Calculated properties

Formula & Space group & System & Theory & Remark & Result & experimental value \\
\hline
LaNaPo₂ & R3̄m, no. 166 & - & hybrid DFT (HSE06) & - & calculated band gap 1.72 eV & - \\
Ru4ZnAl2Sn & P4/mmm & (111) surface & r²SCAN+rVV10 & - & work function φ 4.54 eV & - \\
C18H22Cl4N6O4Pt & P-1 & - & r²SCAN+SOC & - & SOC-induced valence-band spin splitting 0.00 meV; linear spin-splitting coefficient for holes 0.00 eV Å; conduction-band spin splitting 0.00 meV; linear spin-splitting coefficient of the conduction band 0.00 eV Å & - \\
PdCrV₂ & P4/mmm, no. 123 & - & DFT (r2SCAN) & - & ρλ along the worst axis 15.8 ×10⁻¹⁶ Ω m²; transport spin polarization -8 % & - \\
Cs2InAcBr6 & P21/c & - & r²SCAN+rVV10 & - & Ac 5f orbital occupancy per atom 0.4; centroid of the occupied Ac 5f PDOS (E_VBM = 0) -1.99 eV; Br 4p orbital occupancy per atom 5.5; centroid of the occupied Br 4p PDOS (E_VBM = 0) -2.18 eV & - \\
K₂SnF₆·H₂O & Fddd, no. 70 & - & DFT (r2SCAN) & - & average net Bader charge per K atom 0.91 e; average net Bader charge per Sn atom 2.82 e; average net Bader charge per O atom -1.17 e; average net Bader charge per H atom 0.58 e; average net Bader charge per F atom -0.78 e & - \\
W₂NbSi₆ & C222, no. 21 & - & DFT (r2SCAN) & - & closest Si–Si contact distance 2.53 angstrom; NN W–Si separation 2.55 angstrom; NN Nb–Si separation 2.58 angstrom & - \\
AgMoO₆As & P2₁2₁2₁, no. 19 & - & hybrid DFT (HSE06) & - & calculated band gap 3.37 eV & - \\
CaSiAs2 & I-42d & - & DFT (r2SCAN) & - & distance to the convex hull 73 meV/atom; cohesive energy per atom 3.82 eV/atom; ρ_calc 3.75 g/cm^3 & - \\
Ca₂SrBr₆ & C2/m, no. 12 & - & r²SCAN+rVV10 shifted to the HSE06 gap & - & long-wavelength refractive index 1.76; high-frequency dielectric constant 3.10; index of refraction n for 589 nm light 1.79; long-wavelength birefringence 0.031; birefringence at 589 nm 0.033; ν_d 34 & - \\
tantalum phosphide & I4₁md, no. 109 & - & DFT (LDA) & - & volume per atom 15.3 Å³ per atom & - \\
In₂MnO₄ & Fd3̄m, no. 227 & temperature: 300 & Boltzmann equation in the hybrid HSE06 & - & mean relative phonon linewidth at 300 K (BTE, HSE06) 1.55 %; coherence fraction κ_C/κ_L at 300 K (HSE06, BTE) 2.14 % & - \\
Zn₄AgPd₃La₂ & P4̄m2, no. 115 & - & DFT (r2SCAN) & - & ω_p 4.77 eV; RMS Fermi velocity 5.90 ×10⁵ m/s; ρλ 13.3 ×10⁻¹⁶ Ω m²; smallest principal plasma frequency 3.90 eV; maximum plasma energy ħω_p 5.15 eV; product of resistivity and electron mean free path along the most favourable axis 11.2 ×10⁻¹⁶ Ω m² & - \\
Cs2RbYF6 & P-1 & - & DFT (r2SCAN) & - & heat of formation -3.58 eV/atom & - \\
Au₂PtCa₄ & R3̄m, no. 166 & - & DFT (r2SCAN) & - & volume-normalised absorption cross-section of a small spherical particle in water over 400–700 nm 35 μm²/μm³; volume-normalised absorption cross-section of a small spherical particle in water over 700–1350 nm 4.7 μm²/μm³ & - \\
EuTiB₂O₆ & R3̄, no. 148 & - & DFT (r2SCAN) & - & V_zz(Eu) -4.56 ×10²¹ V/m²; europium electric field gradient (EFG) asymmetry parameter 0.00; magnitude of C_Q(Eu) 99.7 MHz; max. NQR freq. (Eu) 29.9 MHz; V_zz(Ti) 0.36 ×10²¹ V/m²; titanium electric field gradient (EFG) asymmetry parameter 0.00 & - \\
Ti₁₂Pb₇BaO₃₂ & Cm, no. 8 & (112) surface plane & r²SCAN+rVV10 & - & surface energy 0.77 J m-2 & - \\
Mn₃VGe₂C₂ & P3m1, no. 156 & - & DFT (LDA) & - & total magnetic moment per atom 0.62 μ_B/atom & - \\
Bi₂Tl & P6/mmm, no. 191 & - & PBEsol+SOC & - & a-axis resistivity at 300 K 49 μΩ cm; resistivity ρ_c at T = 300 K 40 μΩ cm & resistivity = 103.7 μΩ cm (hexagonal AlB2-type, ceramic, 300 K, four-probe resistivity) \\
Ca₅SrO₆ & C2/m, no. 12 & Ca antisite on the Sr site, Δμ at the growth limit of lowest defect ΔH_f & r²SCAN with HSE06 band edges & Its formation energy is below zero at every Fermi level, so either the crystal takes up this defect in bulk, or a competing phase that would limit it isn't listed & formation energy with the Fermi level at midgap -0.17 eV & - \\
GaScSr₂S₅ & Cmc2₁, no. 36 & Zr at the Sc position & hybrid DFT (HSE06) & further charges may be stable & (+1/0) donor level above the valence band 2.43 eV; (+1/0) donor level below the conduction band 0.50 eV & - \\
VNaTeO₅ & P2₁/c, no. 14 & - & DFT (r2SCAN) & - & distance to the convex hull 0.0 meV/atom; cohesive energy per atom 4.75 eV/atom; ρ_calc 4.22 g/cm^3; formation enthalpy with spin-orbit coupling -1.962 eV/atom & - \\
Ag₂CaSr₂ & P4/mbm, no. 127 & - & DFT (r2SCAN) & - & stiffness coefficient c11 42.2 GPa; stiffness coefficient c12 18.7 GPa; stiffness coefficient c13 23.9 GPa; stiffness coefficient c33 37.1 GPa; stiffness coefficient c44 17.2 GPa; stiffness coefficient c66 14.5 GPa & - \\
indium phosphide & - & complex of Zn at the In position and C at the P position & hybrid DFT (HSE06) & C_P–Zn_In(+2) can rearrange into a lower defect; the host may rearrange around C_P–Zn_In(+2) & binding energy (Fermi level at the valence band maximum, positive means attraction) 0.28 eV & - \\